crystal	space group	method	result	measured
monoclinic Ti2Te	C2/m	r²SCAN	largest on-site spin moment (sphere-integrated) 0.60 Bohr magnetons	-
tetragonal CdNi2F6	P4_2/mnm	r2SCAN+U	largest on-site spin moment (sphere-integrated) 1.75 Bohr magnetons; E(best non-AM order) − E(best AM order) -3.1 meV per magnetic atom	-
monoclinic YMnAl11	C2/m	r²SCAN	largest on-site spin moment (sphere-integrated) 2.55 Bohr magnetons	-
cubic ScCoRuAl	F-43m	r²SCAN	largest on-site spin moment (sphere-integrated) 0.94 Bohr magnetons	-
orthorhombic SrMnF4	Cmcm	r2SCAN+U	largest on-site spin moment (sphere-integrated) 4.15 Bohr magnetons	-
V2O3	Pbca	r2SCAN+U	largest on-site spin moment (sphere-integrated) 1.56 Bohr magnetons; E(best non-AM order) − E(best AM order) -11 meV per magnetic atom	V2O3 (C2/c): ordered moment 1.2 μB (for V, neutron diffraction)
monoclinic Mn2AsPO7	Cm	r2SCAN+U	largest on-site spin moment (sphere-integrated) 4.21 Bohr magnetons; E(best non-AM order) − E(best AM order) -2.4 meV per magnetic atom	-
tetragonal Zr4MnNi	I422	r²SCAN	largest on-site spin moment (sphere-integrated) 3.07 Bohr magnetons	-
orthorhombic FePO4	Pbca	r2SCAN+U	largest on-site spin moment (sphere-integrated) 3.85 Bohr magnetons; E(best non-AM order) − E(best AM order) -1.1 meV per magnetic atom	FePO4 (Pnma): ordered moment 4.15 μB (for Fe, at 2 K, by neutron diffraction, on a powder)
Tl2TcBr2Cl4	I4/mmm	r2SCAN+rVV10	largest on-site spin moment (sphere-integrated) 2.03 Bohr magnetons	-
monoclinic FrFeI3	C2/c	r2SCAN+U+rVV10	largest on-site spin moment (sphere-integrated) 3.64 Bohr magnetons; E(best non-AM order) − E(best AM order) -2.6 meV per magnetic atom	-
VMnAl	I4mm	r²SCAN	largest on-site spin moment (sphere-integrated) 2.90 Bohr magnetons	-